First-principles data

C15H13NO in Cc by r2SCAN+rVV10 → compression modulus 13 GPa
P42/mnm TiO2(110)/Fd-3m Si(111) interface by r2SCAN+rVV10 with HSE06 band edges → barrier height for holes going from TiO2 to Si -2.83 eV, barrier height for electrons going from Si to TiO2 -0.57 eV; vs lab value: the interface of Si with TiO2 (amorphous): conduction band offset 0.1 eV (TiO2's edge is the higher, film); the interface of Si with TiO2 (anatase): valence band offset 1 eV (Si's edge is the higher, film, amorphous interfacial layer present, temperature-dependent leakage current)
ordered Sb2Se2.5S0.5 in R3m, temperature: 600, bands: hse06, carriers: holes, doping: 19 by AMSET without the carriers' screening of phonons (r2SCAN's bands fitted to HSE06's, with spin-orbit coupling) → μ_h (AMSET, 600 K) 27 cm²/(V s), AMSET-calculated p-type mobility at 600 K along the axis with the second-highest mobility 33 cm²/(V s), relative contribution of polar optical phonons to hole scattering in the pure crystal at 600 K 90 %, Fröhlich scattering rate for holes in the pristine material at 600 K 109.5 per ps, AMSET-calculated mobility at 600 K for a hole concentration of 10¹⁹ cm⁻³ 25 cm²/(V s), p-type conductivity at p = 10¹⁹ cm⁻³ and 600 K (AMSET) 41 S/cm
Ba3Sn2(BO3)3Br in C2221 by r2SCAN+rVV10 → density 5.09 g/cm3, decomposition energy (negative if stable) 46 meV/atom, cohesion energy 5.91 eV atom⁻¹
TmCoSi2 in Cmcm by r²SCAN → modulus of elasticity in shear 63.4 GPa, Young modulus 165 GPa, Poisson's ratio 0.30, density 7.56 g/cm3, bulk modulus (K) 137 GPa, A_U 0.22
R3m InSe(0001) on Fm-3m Li2S(111) by r2SCAN+rVV10 with HSE06 band edges → barrier height for holes going from InSe to Li2S -0.45 eV, barrier height for electrons going from Li2S to InSe -3.65 eV
Cr3Al4 in I4/mmm by r²SCAN → net magnetic moment μ 0.00 Bohr magnetons per atom
Gd2Co2Al in Immm by PBEsol → electron-phonon resistivity at 300 K 67.0 micro-ohm cm
Na2YInO4 in P2/m by HSE06 → atomic volume 13.1 A^3/atom
Ag7Zn2GaSn2 in Cmmm by r²SCAN → Ga 4p electron count per atom (filled states) 2.5, occupied Ga 4p band center relative to the Fermi level -3.24 eV, Sn 5s electron count per atom (filled states) 1.7, occupied Sn 5s band center relative to the Fermi level -7.43 eV, Sn 5p electron count per atom (filled states) 3.3, occupied Sn 5p band center relative to the Fermi level -3.23 eV
PdAl3 in P21/m by PBEsol → λ_ep 0.356, electron MFP at 300 K 11.64 nm
Hf2Zr3In in Pmc21 by r²SCAN → interband imaginary permittivity ε″ at 3 eV 15, interband imaginary permittivity ε″ at 5 eV 7.5
Ag2HgSiSe2S2 in C2 by HSE06 with spin–orbit coupling → undoped electrical conductivity over relaxation time along the best-conducting direction at 900 K 0.0034 ×10¹⁸ per Ω m s, second-largest principal value of intrinsic σ/τ at 900 K 0.0033 ×10¹⁸ per Ω m s, intrinsic conductivity per relaxation time σ/τ at 900 K along the least conductive axis 0.0021 ×10¹⁸ per Ω m s
Hf4FeRu3 in Pmmm by r²SCAN → net magnetic moment μ 0.00 Bohr magnetons per atom
zircon-type cerium(IV) silicate, Ce vacancy (V_Ce) by r2SCAN with HSE06 band edges → no-phonon line energy for electron trapping by the defect in charge state 0 1.85 eV, classical activation energy for non-radiative electron capture by a centre of charge 0 0.17 eV
K/c-BN(110) by r²SCAN → interface energy per unit area 2.78 J/m2
SnHfO3 in R-3c by PBEsol → atomic volume 13.5 A^3/atom
4H-silicon carbide in P63mc, Ge–O defect pair (Ge_Si–O_C) by HSE06 (remark: shallow levels aren't counted) → most positive stable net charge 2 e, q_min (most negative stable charge) 0 e
wurtzite magnesium selenide in P63mc by r2SCAN+rVV10 → band gap pressure coefficient 91.4 meV/GPa, theoretical slope of E_g versus the natural logarithm of volume -4.65 eV, theoretical direct-gap volume deformation potential a_V -4.65 eV, bulk modulus (K) 50.9 GPa; vs lab value: MgSe (Fm-3m): bulk modulus 62.8 GPa (powder, energy-dispersive X-ray diffraction under pressure)
Tl4SeS in C2/m by HSE06 → theoretical 1L band gap 1.75 eV
barium hexafluorogermanate in R-3m, Ga on the Ge site (Ga_Ge), defect formation energy minimized over growth conditions by r2SCAN with HSE06 band edges (remark: further charges may be stable) → formation energy with the Fermi level at midgap -0.83 eV
ordered GaTe0.5Se0.5 in P3m1 by rev-vdW-DF2 → Hill-averaged shear modulus G_H 17.16 GPa, E_VRH 42.46 GPa, C11 77.34 GPa, C12 20.83 GPa, C13 10.86 GPa
AuTl2 in I4/mcm by r²SCAN → real dielectric function ε_1(633 nm) -11, imaginary part of the dielectric function at 633 nm 22
Ba2LaTaO6 in P21/c by r²SCAN → electron Fröhlich coupling constant 3.00, electron polaron stabilization energy 199 meV, polaron-renormalized electron effective mass 1.6 m_e, α_h 6.51, mean polar LO phonon energy 63 meV